| Compound | Space group | System | Theory | Result | lab value |
|---|---|---|---|---|---|
| K2Ti(BO3)2 | R-3m, No. 166 | - | r²SCAN | net magnetic moment μ 0.0 μB per atom | - |
| α-germanium telluride | - | +2% isotropic strain within the (11-20) plane | PBEsol | lowest optical phonon frequency at Γ (imaginary shown as negative) 78.87 1/cm | - |
| Rb3CrO3 | P63/mcm, No. 193 | - | r²SCAN | crystal density 2.29 g/cm³; cohesive energy 3.69 eV/atom | - |
| Ba2Lu6S11 | C2/m, No. 12 | - | r2SCAN+rVV10 | net magnetic moment μ 0.0 μB per atom | - |
| CuSe2 (copper diselenide) | Pnnm, No. 58 | - | r2SCAN+rVV10 | net magnetic moment μ 0.0 μB per atom | - |
| Fe2GaSi | Fm-3m, No. 225 | - | r²SCAN | mean atomic volume 11 Å³/atom | - |
| Sc3Pt5 | P63/mmc, No. 194 | - | PBE | computed band gap Eg 0.0 eV | - |
| K4H3I | Pm-3m, No. 221 | - | LDA | mean atomic volume 30 Å³/atom | - |
| ScIr3B | Pm-3m, No. 221 | - | r²SCAN | intrinsic resistivity at 300 K 28 μΩ-cm | - |
| Mn3InC | Pm-3m, No. 221 | - | r²SCAN | crystal density 7.10 g/cm³; decomposition energy ΔEd (compound minus competing phases) -43 meV/atom; cohesive energy 4.05 eV/atom; total DOS at the Fermi energy 0.47 per eV per atom | - |
| KCr5S8 | C2/m, No. 12 | - | r²SCAN | mean atomic volume 19 Å³/atom | volume 18.20 Å³/atom (diffraction) |
| cubic rubidium sulfide | - | - | HSE06@PBE | computed smallest direct gap 3.421 eV | - |
| CuNbS2 | P63/mmc, No. 194 | - | r²SCAN | crystal density 5.92 g/cm³; cohesive energy 4.93 eV/atom | - |
| ZrPtGe | F-43m, No. 216 | +2% isotropic strain within the (111) plane | GW (G0W0@PBE) | computed band gap Eg 1.2 eV | - |
| alpha-beryllium oxide | - | - | Tersoff (force field) | mean atomic volume 7 Å³/atom | volume 6.90 Å³/atom (diffraction) |
| α-tantalum hemicarbide | - | under an applied pressure of 9 GPa | r²SCAN | electronic density of states near the Fermi level (within about 0.2 eV) 0.213 states/eV per atom; average Fermi velocity 5.034 10⁵ m/s; Drude plasma energy ħω_p averaged over directions 3.920 eV; Drude ħω_p (ab-plane component) 3.782 eV; direction-averaged ρλ 21.72 10⁻¹⁶ Ω m²; ρλ figure of merit for basal-plane transport 23.23 10⁻¹⁶ Ω m² | - |